According to PBEsol+DMFT at 600 K with a fixed double counting, paramagnetic, Fe₂AlB₂ MAB phase (double counting: fixed, kelvin: 600) has a theoretical paramagnetic-phase band gap from dynamical mean-field theory of 0.0 eV, a DMFT mass enhancement of 2.3, a DMFT electronic specific heat coefficient per formula unit of 27.6 mJ/(mol K²), a largest long-time local moment (z component, paramagnetic DMFT) of 0.7 μ_B and a maximum DMFT instantaneous local moment √⟨m_z²⟩ of 1.80 μ_B. Experiment gives Fe2AlB2 (Cmmm) a band gap of 0 eV (metallic, no gap).

According to PBEsol+DMFT at 600 K, paramagnetic, Li₂AgF₄ (P2₁/c) (double counting: following, kelvin: 600) has a theoretical paramagnetic-phase band gap from dynamical mean-field theory of 3.7 eV, a largest long-time local moment (z component, paramagnetic DMFT) of 0.9 μ_B and a maximum DMFT instantaneous local moment √⟨m_z²⟩ of 0.95 μ_B.

According to PBEsol+DMFT at 600 K with a fixed double counting, paramagnetic, Mo₂Fe₃Si (P6₃/mmc) (double counting: fixed, kelvin: 600) has a theoretical paramagnetic-phase band gap from dynamical mean-field theory of 0.0 eV, a DMFT mass enhancement of 2.4, a DMFT electronic specific heat coefficient per formula unit of 76.2 mJ/(mol K²), a largest long-time local moment (z component, paramagnetic DMFT) of 1.1 μ_B and a maximum DMFT instantaneous local moment √⟨m_z²⟩ of 2.02 μ_B.

At the PBEsol+DMFT at 600 K with a fixed double counting, paramagnetic level, VO₂ (P2₁/c) (double counting: fixed, kelvin: 600) shows a theoretical paramagnetic-phase band gap from dynamical mean-field theory of 0.0 eV, a DMFT mass enhancement of 2.4, a DMFT electronic specific heat coefficient per formula unit of 24.9 mJ/(mol K²), a largest long-time local moment (z component, paramagnetic DMFT) of 1.0 μ_B and a maximum DMFT instantaneous local moment √⟨m_z²⟩ of 1.71 μ_B. Experimentally, VO2 (monoclinic M1, P21/c) has an optical gap of 0.6 eV (insulating phase).

At the PBEsol+DMFT at 600 K with a fixed double counting, paramagnetic level, CoNi₅Ir (P1) shows a theoretical paramagnetic-phase band gap from dynamical mean-field theory of 0.0 eV, a DMFT mass enhancement of 1.9, a DMFT electronic specific heat coefficient per formula unit of 74.3 mJ/(mol K²), a maximum DMFT instantaneous local moment √⟨m_z²⟩ of 1.67 μ_B and a largest long-time local moment (z component, paramagnetic DMFT) of 1.0 μ_B.

At the PBEsol+DMFT at 600 K with a fixed double counting, paramagnetic level, half-Heusler TiNiSb (double counting: fixed, kelvin: 600) shows a theoretical paramagnetic-phase band gap from dynamical mean-field theory of 0.0 eV, a DMFT mass enhancement of 1.3, a DMFT electronic specific heat coefficient per formula unit of 8.9 mJ/(mol K²), a largest long-time local moment (z component, paramagnetic DMFT) of 0.3 μ_B and a maximum DMFT instantaneous local moment √⟨m_z²⟩ of 1.68 μ_B.

According to PBEsol+DMFT at 600 K with a fixed double counting, paramagnetic, TiCrAs₂ (P3̄m1) (double counting: fixed, kelvin: 600) has a theoretical paramagnetic-phase band gap from dynamical mean-field theory of 0.0 eV, a largest long-time local moment (z component, paramagnetic DMFT) of 3.1 μ_B and a maximum DMFT instantaneous local moment √⟨m_z²⟩ of 3.36 μ_B.

According to PBEsol+DMFT at 600 K with a fixed double counting, paramagnetic, KCrCoP₂ (I4̄m2) (double counting: fixed, kelvin: 600) has a theoretical paramagnetic-phase band gap from dynamical mean-field theory of 0.0 eV, a DMFT mass enhancement of 2.3, a DMFT electronic specific heat coefficient per formula unit of 40.4 mJ/(mol K²), a largest long-time local moment (z component, paramagnetic DMFT) of 1.4 μ_B and a maximum DMFT instantaneous local moment √⟨m_z²⟩ of 2.35 μ_B.

According to PBEsol+DMFT at 600 K, paramagnetic, MnBO3 (R-3) (double counting: following, kelvin: 600) has a theoretical paramagnetic-phase band gap from dynamical mean-field theory of 3.1 eV, a largest long-time local moment (z component, paramagnetic DMFT) of 4.8 μ_B and a maximum DMFT instantaneous local moment √⟨m_z²⟩ of 4.84 μ_B.

At the PBEsol+DMFT at 600 K with a fixed double counting, paramagnetic level, BaTi₂As₂O (P4/mmm) (double counting: fixed, kelvin: 600) shows a theoretical paramagnetic-phase band gap from dynamical mean-field theory of 0.0 eV, a DMFT mass enhancement of 1.3, a DMFT electronic specific heat coefficient per formula unit of 10.3 mJ/(mol K²), a largest long-time local moment (z component, paramagnetic DMFT) of 0.3 μ_B and a maximum DMFT instantaneous local moment √⟨m_z²⟩ of 1.51 μ_B.

At the PBEsol+DMFT at 600 K with a fixed double counting, paramagnetic level, VCrIr₆ (Fm3̄m) (double counting: fixed, kelvin: 600) shows a theoretical paramagnetic-phase band gap from dynamical mean-field theory of 0.0 eV, a DMFT mass enhancement of 1.6, a DMFT electronic specific heat coefficient per formula unit of 33.4 mJ/(mol K²), a largest long-time local moment (z component, paramagnetic DMFT) of 1.2 μ_B and a maximum DMFT instantaneous local moment √⟨m_z²⟩ of 2.31 μ_B.

According to PBEsol+DMFT at 600 K with a fixed double counting, paramagnetic, Fe₃Pt (R3̄m) (double counting: fixed, kelvin: 600) has a theoretical paramagnetic-phase band gap from dynamical mean-field theory of 0.0 eV, a largest long-time local moment (z component, paramagnetic DMFT) of 2.4 μ_B and a maximum DMFT instantaneous local moment √⟨m_z²⟩ of 2.71 μ_B.

According to PBEsol+DMFT at 600 K with a fixed double counting, paramagnetic, MnOsIr3 (Cm) (double counting: fixed, kelvin: 600) has a theoretical paramagnetic-phase band gap from dynamical mean-field theory of 0.0 eV, a DMFT local moment m_loc on long timescales of 2.2 μ_B and an equal-time local moment from DMFT of 2.87 μ_B.

At the PBEsol+DMFT at 600 K with a fixed double counting, paramagnetic level, LuCo₃ (R3̄m) (double counting: fixed, kelvin: 600) shows a theoretical paramagnetic-phase band gap from dynamical mean-field theory of 0.0 eV, a DMFT mass enhancement of 1.9, a DMFT electronic specific heat coefficient per formula unit of 39.3 mJ/(mol K²), a largest long-time local moment (z component, paramagnetic DMFT) of 0.7 μ_B and a maximum DMFT instantaneous local moment √⟨m_z²⟩ of 1.56 μ_B.

At the PBEsol+DMFT at 600 K with a fixed double counting, paramagnetic level, Heusler Fe₂TiSn (double counting: fixed, kelvin: 600) shows a theoretical paramagnetic-phase band gap from dynamical mean-field theory of 0.0 eV, a DMFT mass enhancement of 1.7, a DMFT electronic specific heat coefficient per formula unit of 2.2 mJ/(mol K²), a largest long-time local moment (z component, paramagnetic DMFT) of 0.3 μ_B and a maximum DMFT instantaneous local moment √⟨m_z²⟩ of 1.75 μ_B.

According to PBEsol+DMFT at 1200 K, paramagnetic, Na₂CoCl₄ (Fd3̄m) (double counting: following, kelvin: 1200) has a theoretical paramagnetic-phase band gap from dynamical mean-field theory of 4.6 eV, a largest long-time local moment (z component, paramagnetic DMFT) of 2.9 μ_B and a maximum DMFT instantaneous local moment √⟨m_z²⟩ of 2.90 μ_B.

According to PBEsol+DMFT at 600 K, paramagnetic, Tl₂FeSe₂ (C2/m) (double counting: following, kelvin: 600) has a theoretical paramagnetic-phase band gap from dynamical mean-field theory of 0.0 eV, a largest long-time local moment (z component, paramagnetic DMFT) of 3.7 μ_B and a maximum DMFT instantaneous local moment √⟨m_z²⟩ of 3.77 μ_B.

According to PBEsol+DMFT at 600 K with a fixed double counting, paramagnetic, LaCo₂GeC (Cmcm) has a theoretical paramagnetic-phase band gap from dynamical mean-field theory of 0.0 eV, a DMFT mass enhancement of 1.3, a DMFT electronic specific heat coefficient per formula unit of 8.3 mJ/(mol K²), a maximum DMFT instantaneous local moment √⟨m_z²⟩ of 1.46 μ_B and a largest long-time local moment (z component, paramagnetic DMFT) of 0.1 μ_B.

At the PBEsol+DMFT at 600 K with a fixed double counting, paramagnetic level, Co₂Pt₄Ga (C2/m) (double counting: fixed, kelvin: 600) shows a theoretical paramagnetic-phase band gap from dynamical mean-field theory of 0.0 eV, a DMFT mass enhancement of 2.9, a DMFT electronic specific heat coefficient per formula unit of 94.7 mJ/(mol K²), a largest long-time local moment (z component, paramagnetic DMFT) of 1.4 μ_B and a maximum DMFT instantaneous local moment √⟨m_z²⟩ of 1.81 μ_B.

At the PBEsol+DMFT at 600 K with a fixed double counting, paramagnetic level, VTeS (C2/m) (double counting: fixed, kelvin: 600) shows a theoretical paramagnetic-phase band gap from dynamical mean-field theory of 0.0 eV, a DMFT mass enhancement of 2.1, a DMFT electronic specific heat coefficient per formula unit of 14.0 mJ/(mol K²), a largest long-time local moment (z component, paramagnetic DMFT) of 0.9 μ_B and a maximum DMFT instantaneous local moment √⟨m_z²⟩ of 2.02 μ_B.

According to PBEsol+DMFT at 600 K with a fixed double counting, paramagnetic, Ta₃Co₅B₂ (P4/mbm) (double counting: fixed, kelvin: 600) has a theoretical paramagnetic-phase band gap from dynamical mean-field theory of 0.0 eV, a DMFT mass enhancement of 1.6, a DMFT electronic specific heat coefficient per formula unit of 53.8 mJ/(mol K²), a largest long-time local moment (z component, paramagnetic DMFT) of 0.5 μ_B and a maximum DMFT instantaneous local moment √⟨m_z²⟩ of 1.49 μ_B.

According to PBEsol+DMFT at 600 K with a fixed double counting, paramagnetic, CrFeNi₂ (P4/mmm) (double counting: fixed, kelvin: 600) has a theoretical paramagnetic-phase band gap from dynamical mean-field theory of 0.0 eV, a DMFT local moment m_loc on long timescales of 2.1 μ_B and an equal-time local moment from DMFT of 2.86 μ_B.

According to PBEsol+DMFT at 600 K with J = 0.1 eV and a fixed double counting, paramagnetic, NiPdH (P4/mmm) (j: 0.1, double counting: fixed, kelvin: 600) has a theoretical paramagnetic-phase band gap from dynamical mean-field theory of 0.0 eV, a DMFT mass enhancement of 3.6, a DMFT electronic specific heat coefficient per formula unit of 20.7 mJ/(mol K²), a largest long-time local moment (z component, paramagnetic DMFT) of 0.5 μ_B and a maximum DMFT instantaneous local moment √⟨m_z²⟩ of 1.00 μ_B.

At the PBEsol+DMFT at 600 K with a fixed double counting, paramagnetic level, Mn₄RuPd₃ (I4/mmm) (double counting: fixed, kelvin: 600) shows a theoretical paramagnetic-phase band gap from dynamical mean-field theory of 0.0 eV, a largest long-time local moment (z component, paramagnetic DMFT) of 3.8 μ_B and a maximum DMFT instantaneous local moment √⟨m_z²⟩ of 3.94 μ_B.